Cu5Ag2 (space group I4/mmm)
functional: DFT (r2SCAN)
shear elastic modulus: 30.6 GPa
elastic modulus: 85.5 GPa
Poisson's ratio σ: 0.40
ρ<sub>calc</sub>: 9.63 g/cm³
incompressibility K: 137 GPa
universal anisotropic index: 11

orthorhombic NaY<sub>2</sub>S<sub>3</sub> (space group Immm, No. 71)
functional: DFT (r2SCAN)
shear elastic modulus: 47 GPa
elastic modulus: 117 GPa

Ti4C3N (space group Pm-3m)
functional: DFT (r2SCAN)
shear elastic modulus: 210 GPa
elastic modulus: 502 GPa
Poisson's ratio σ: 0.19
ρ<sub>calc</sub>: 5.04 g/cm³
incompressibility K: 274 GPa
universal anisotropic index: 0.00

monoclinic Ca<sub>2</sub>YAgS<sub>4</sub> (space group P2/m, No. 10)
functional: DFT (r2SCAN)
shear elastic modulus: 34.4 GPa
elastic modulus: 88.2 GPa
Poisson's ratio σ: 0.28
ρ<sub>calc</sub>: 3.78 g/cm³
incompressibility K: 67.5 GPa
universal anisotropic index: 0.18

tetragonal MgPt<sub>4</sub>Ga (space group I4/mmm, No. 139)
functional: DFT (r2SCAN)
shear elastic modulus: 67 GPa
elastic modulus: 182 GPa

VMn2B4 (space group Immm)
functional: DFT (r2SCAN)
shear elastic modulus: 221 GPa
elastic modulus: 516 GPa

orthorhombic V<sub>6</sub>MnRh (space group Amm2, No. 38)
functional: DFT (r2SCAN)
shear elastic modulus: 79.1 GPa
elastic modulus: 203 GPa
Poisson's ratio σ: 0.28
ρ<sub>calc</sub>: 7.45 g/cm³
incompressibility K: 156 GPa
universal anisotropic index: 0.77

monoclinic Ca<sub>2</sub>GaGe (space group P2<sub>1</sub>/m, No. 11)
functional: DFT (r2SCAN)
shear elastic modulus: 36.1 GPa
elastic modulus: 86.3 GPa
Poisson's ratio σ: 0.19
ρ<sub>calc</sub>: 3.64 g/cm³
incompressibility K: 46.9 GPa
universal anisotropic index: 0.19

A-site-ordered perovskite LaCu<sub>3</sub>Fe<sub>4</sub>O<sub>12</sub>
functional: r²SCAN+U
shear elastic modulus: 103 GPa
elastic modulus: 264 GPa
Poisson's ratio σ: 0.29
ρ<sub>calc</sub>: 6.04 g/cm³
incompressibility K: 206 GPa
universal anisotropic index: 0.00
measured: bulk modulus = 133 GPa (volume against hydrostatic pressure)

α-Sr<sub>2</sub>VO<sub>4</sub> (space group I4/mmm, No. 139)
functional: r²SCAN+U
shear elastic modulus: 73.2 GPa
elastic modulus: 185 GPa
Poisson's ratio σ: 0.26
ρ<sub>calc</sub>: 5.14 g/cm³
incompressibility K: 129 GPa
universal anisotropic index: 0.13
measured: bulk modulus = 135 GPa (powder, Vinet fit)

rhombohedral Ti<sub>6</sub>CSb (space group R-3, No. 148)
functional: DFT (r2SCAN)
shear elastic modulus: 78.3 GPa
elastic modulus: 196 GPa
Poisson's ratio σ: 0.25
ρ<sub>calc</sub>: 5.38 g/cm³
incompressibility K: 133 GPa
universal anisotropic index: 0.05

trigonal La<sub>6</sub>Al<sub>2</sub>SiS<sub>14</sub> (space group P3, No. 143)
functional: DFT (r2SCAN)
shear elastic modulus: 31.7 GPa
elastic modulus: 81.4 GPa
Poisson's ratio σ: 0.28
ρ<sub>calc</sub>: 4.19 g/cm³
incompressibility K: 61.7 GPa
universal anisotropic index: 0.26

Y4Te7 (space group P-42m)
functional: r²SCAN+rVV10
shear elastic modulus: 32.2 GPa
elastic modulus: 82.2 GPa
Poisson's ratio σ: 0.27
ρ<sub>calc</sub>: 6.29 g/cm³
incompressibility K: 60.7 GPa
universal anisotropic index: 0.12

In2AlP3 (space group Imm2)
functional: DFT (r2SCAN)
shear elastic modulus: 39 GPa
elastic modulus: 101 GPa

Sc6Cu2In (space group Immm)
functional: DFT (r2SCAN)
shear elastic modulus: 32 GPa
elastic modulus: 83 GPa

monoclinic Sn<sub>2</sub>S<sub>3</sub> (space group P2<sub>1</sub>/m, No. 11)
functional: r²SCAN+rVV10
shear elastic modulus: 16.7 GPa
elastic modulus: 42.9 GPa
Poisson's ratio σ: 0.28
ρ<sub>calc</sub>: 4.58 g/cm³
incompressibility K: 22.9 GPa
universal anisotropic index: 5.8
measured: Sn2S3 (ottemannite, Pnma): density = 4.806 g/cm³ (calculated from X-ray cell)

PdP3O9 (space group P-1)
functional: DFT (r2SCAN)
shear elastic modulus: 28.5 GPa
elastic modulus: 63.5 GPa
Poisson's ratio σ: 0.12
ρ<sub>calc</sub>: 3.14 g/cm³
incompressibility K: 25.8 GPa
universal anisotropic index: 0.97

hexagonal Ti<sub>4</sub>AsPN<sub>2</sub> (space group P-6m2, No. 187)
functional: DFT (r2SCAN)
shear elastic modulus: 130 GPa
elastic modulus: 321 GPa
Poisson's ratio σ: 0.23
ρ<sub>calc</sub>: 5.41 g/cm³
incompressibility K: 199 GPa
universal anisotropic index: 0.27

TiNb5 (space group C2/m)
functional: DFT (r2SCAN)
shear elastic modulus: 26.6 GPa
elastic modulus: 75.7 GPa
Poisson's ratio σ: 0.42
ρ<sub>calc</sub>: 7.94 g/cm³
incompressibility K: 163 GPa
universal anisotropic index: 2.5

Hg3As4O8 (space group P21/c)
functional: r²SCAN+rVV10
shear elastic modulus: 16 GPa
elastic modulus: 41 GPa

tetragonal RuAg<sub>2</sub>Zn<sub>5</sub> (space group I4/mmm, No. 139)
functional: DFT (r2SCAN)
shear elastic modulus: 45.2 GPa
elastic modulus: 121 GPa
Poisson's ratio σ: 0.34
ρ<sub>calc</sub>: 9.21 g/cm³
incompressibility K: 125 GPa
universal anisotropic index: 2.0

orthorhombic TcCl<sub>4</sub> (space group Pbca, No. 61)
functional: r²SCAN+rVV10
shear elastic modulus: 11.0 GPa
elastic modulus: 26.8 GPa
Poisson's ratio σ: 0.22
ρ<sub>calc</sub>: 3.28 g/cm³
incompressibility K: 15.2 GPa
universal anisotropic index: 0.93
measured: density = 3.3 g/cm³

orthorhombic RbRaAs (space group Pnma, No. 62)
functional: DFT (r2SCAN)
shear elastic modulus: 8 GPa
elastic modulus: 22 GPa

hexagonal Hf<sub>3</sub>Zr<sub>3</sub>MnBi<sub>2</sub> (space group P-62m, No. 189)
functional: DFT (r2SCAN)
shear elastic modulus: 56.0 GPa
elastic modulus: 143 GPa
Poisson's ratio σ: 0.27
ρ<sub>calc</sub>: 10.6 g/cm³
incompressibility K: 103 GPa
universal anisotropic index: 0.48